DFT results

With r²SCAN, we obtain for Ga5CrZr (P4/mmm, #123) a shortest Cr–Ga distance of 2.52 angstrom and a shortest Zr–Ga distance of 2.88 angstrom. Calculations on PdCuTlCl5 (C2/c, #15) with r2SCAN+U+rVV10 yield a shortest Cu–Cl distance of 2.26 angstrom, a shortest Pd–Cl distance of 2.37 angstrom and a shortest Tl–Cl distance of 3.12 angstrom. With r²SCAN, we obtain for NpNiSr2S5 (Cmc21, #36) an electron band mass of 12.00 m₀. With PBEsol+U, we obtain for NbRhFeO6 (P42nm, #102) (remark: signs depend on the cell's orientation) a piezoelectric modulus e15 of 1.03 C/m², a piezoelectric modulus e31 of 0.91 C/m² and a piezoelectric modulus e33 of 0.55 C/m². Calculations on Ga2CrTe4 (P-3m1, #164) with r2SCAN+rVV10 yield a formation energy from the elements of -0.4 eV/atom. Calculations on Cs4U3Mo3O20 (P1) with r²SCAN yield an average net Bader charge per Cs atom of 0.92 e, an average net Bader charge per U atom of 3.05 e, an average net Bader charge per Mo atom of 2.72 e and an average net Bader charge per O atom of -1.05 e. Calculations on indium monosulfide (Pnnm, #58) (+1.6% biaxial strain in the (001) plane, other dimensions held) with GGA-PBEsol (remark: doubtful: it relaxed to a cell whose proportions differ from the given one's by over 8%) yield a theoretical electronic band gap of 0.8 eV. As measured, unstrained InS (β, orthorhombic, Pnnm) has a band gap of 2.07 eV (indirect). Calculations on TiHf2B2 (Immm, #71) with r²SCAN yield a magnitude of the Ti quadrupole coupling constant of 39.6 MHz, a maximum titanium nuclear quadrupole resonance (NQR) frequency of 8.11 MHz, an EFG Vzz (B) of -0.48 ×10²¹ V/m², an asymmetry parameter of the electric field gradient at B of 0.93, a magnitude of the B quadrupole coupling constant of 0.472 MHz and a maximum boron nuclear quadrupole resonance (NQR) frequency of 0.267 MHz. Calculations on the (110) surface of NaHoGeO4 (Pnma) (ending in 2 O over GeO2, from the bulk band edges) with r²SCAN (remark: 4f levels left out) yield a surface ionization energy of 6.9 eV. Calculations on NiFeTi2 (P4/mmm, #123) with r2SCAN with spin–orbit coupling yield a total spin magnetisation (μ₀M_spin) of 0.07 T. With r²SCAN, we obtain for BiIn5La6 (Immm, #71) a formation energy from the elements of -0.7 eV/atom. With r2SCAN with HSE06 band edges, we obtain for CdS (10-10) contacted by Ta3B4 (remark: this method failed its lab check) an n-type SBH of 0.07 eV and a p-type SBH of 2.09 eV. With r2SCAN+rVV10, we obtain for amorphous Ta72Al28 oxide (remark: a learned potential made the glass) a mass density (ρ) of 6.46 g cm⁻³. With r²SCAN, we obtain for FeRuAl2 (P2/m) a second-order elastic constant C46 of -18.4 GPa. Calculations on La10Al4Ge11 (C2/m) with r²SCAN yield a μ_0M_s of 0.036 T and a spin polarisation P(EF) of -7 %. Calculations on NpCeS4 (P4/mmm, #123) with r²SCAN yield an electron band mass of 16.00 m₀. Calculations on Ti3NbO8 (Cmc21) with r2SCAN+U yield a distance to the convex hull of 103 meV/atom and a calculated density of 4.24 g cm⁻³. Calculations on Ruddlesden-Popper strontium orthotitanate (I4/mmm, #139) with r²SCAN yield a static relative permittivity of 60. In the lab, it shows a static permittivity of 39.41 (tetragonal Ruddlesden-Popper n=1, ceramic, Hakki-Coleman dielectric resonator). Calculations on ordered In0.5Al0.5P0.5Sb0.5 (P2221, #17) with optPBE-vdW yield a theoretical lowest direct band-gap energy E_dir of 0.206 eV. Calculations on AgYSrTeSe2 (Cmcm, #63) with r2SCAN+rVV10 and r2SCAN yield a mean LO phonon frequency ωLO of 21 meV. With HSE, we obtain for ordered Sr0.5Ca0.5AuGa (P-3m1, #164) (remark: doubtful: it includes the strain energy of another functional's geometry) a formation energy from the elements of -0.7 eV/atom. With r2SCAN+rVV10, we obtain for Pa2Cs2S5 (Cmce, #64) a μ_0M_s of 0.095 T. Calculations on AuNa2RbO2 (Pnnm, #58) with r²SCAN yield a single-axis rms displacement u_rms (Rb, 0 K) of 0.054 angstrom, a single-axis rms displacement u_rms (Na, 0 K) of 0.068 angstrom, a single-axis rms displacement u_rms (Au, 0 K) of 0.037 angstrom and a single-axis rms displacement u_rms (O, 0 K) of 0.066 angstrom. Calculations on zinc-blende indium(III) antimonide with r2SCAN+rVV10 yield a single-axis rms displacement u_rms (In, 298 K) of 0.126 angstrom and a single-axis rms displacement u_rms (Sb, 298 K) of 0.116 angstrom. Calculations on MoMg2Se5 (Cmcm, #63) (at 15 GPa) with HSE yield a theoretical electronic band gap of 0.0 eV. With BLYP, we obtain for the (100) surface plane of AuY2Si2 (P4/mbm, #127) (6.8 Å film) (remark: doubtful) a D(E) averaged from about 0.2 eV below to about 0.2 eV above EF of 0.567 states/eV per atom. With a photodiode's simulation (drift-diffusion, with HSE06's gap and AMSET on r2SCAN's bands), we obtain for Al2Sr3P4 (C2/c, #15) (wavelength: 355, thickness: 2000, diameter: 50, bias: 3, gap: HSE06, bands: semilocal) a photodetector bandwidth of 1.98 GHz, a quantum efficiency at a wavelength of 355 nm of 100 %, an efficiency-bandwidth product of 1.98 GHz and a photocurrent density at saturation of 129.6 A/cm². With HSE, we obtain for ordered Rb1.5Na0.5CrO4 (P-3m1, #164) a theoretical Eg (direct) of 4.54 eV. Calculations on electrons in Tl3SbS4 (P-1) with r2SCAN with spin–orbit coupling yield a 300 K Seebeck coefficient when doped to 1e+18 carriers per cubic centimeter of -431 uV/K, a 300 K Seebeck coefficient when doped to 1e+19 carriers per cubic centimeter of -240 uV/K, a 300 K Seebeck coefficient when doped to 1e+20 carriers per cubic centimeter of -90 uV/K and a 300 K Seebeck coefficient when doped to 1e+21 carriers per cubic centimeter of -37 uV/K. Calculations on Co2BaSi (Pmmn, #59) with GGA-PBEsol yield a volume of 19 Å^3/atom. With PET-OMat-S (machine-learned potential), we obtain for the (010) surface plane of GeSi5 (P21/m, #11) (7.7 Å film, hydrogen-capped) a surface energy referenced to the bulk and molecular H2 of 0.109 J/m2. With r²SCAN, we obtain for Cu3WO6 (Pa-3) (at 300 K) a phonon frequency at 50% of cumulative κ_lat (grain size 100 nm) of 34 cm⁻¹ and a phonon frequency at 90% of cumulative κ_lat (grain size 100 nm) of 140 cm⁻¹.